Q: What does a hybrid's calculation of manganese's light (HSE06 ΔSCF on r2SCAN+U's structure, scaled to measurement) give for Ca2BeSO4F4 (Amm2)?
A: The Mn²⁺ emission energy is 2.56 eV.

Task: estimate the a hybrid's calculation of manganese's light (HSE06 ΔSCF on r2SCAN+U's structure, scaled to measurement) result for HgMg3B6O13 (Cmm2).
Answer: Mn²⁺ emission energy 2.36 eV

Task: estimate the a hybrid's calculation of manganese's light (HSE06 ΔSCF on r2SCAN+U's structure, scaled to measurement) result for AlCa2O3Br (P4/nmm).
Answer: Mn²⁺ emission energy 1.814 eV

Q: What does a hybrid's calculation of manganese's light (HSE06 ΔSCF on r2SCAN+U's structure, scaled to measurement) give for CaNb2O6 (Pbcn)?
A: The Mn²⁺ emission energy is 2.023 eV.

Q: What does a hybrid's calculation of manganese's light (HSE06 ΔSCF on r2SCAN+U's structure, scaled to measurement) give for corundum-type Nb2Mg4O9?
A: The Mn²⁺ emission energy is 1.364 eV.

Task: estimate the a hybrid's calculation of manganese's light (HSE06 ΔSCF on r2SCAN+U's structure, scaled to measurement) result for double perovskite PtZnLa2O6.
Answer: Mn²⁺ emission energy 1.487 eV

Task: estimate the a hybrid's calculation of manganese's light (HSE06 ΔSCF on r2SCAN+U's structure, scaled to measurement) result for zincblende MgS.
Answer: Mn²⁺ emission energy 2.229 eV

Task: estimate the a hybrid's calculation of manganese's light (HSE06 ΔSCF on r2SCAN+U's structure, scaled to measurement) result for ZnMg2S3 (Cc).
Answer: Mn²⁺ emission energy 2.177 eV

Q: What does a hybrid's calculation of manganese's light (HSE06 ΔSCF on r2SCAN+U's structure, scaled to measurement) give for Sr3Al2F12 (Ia-3d)?
A: The Mn²⁺ emission energy is 2.31 eV.

Task: estimate the a hybrid's calculation of manganese's light (HSE06 ΔSCF on r2SCAN+U's structure, scaled to measurement) result for MgCdBr4 (C2/m).
Answer: Mn²⁺ emission energy 1.921 eV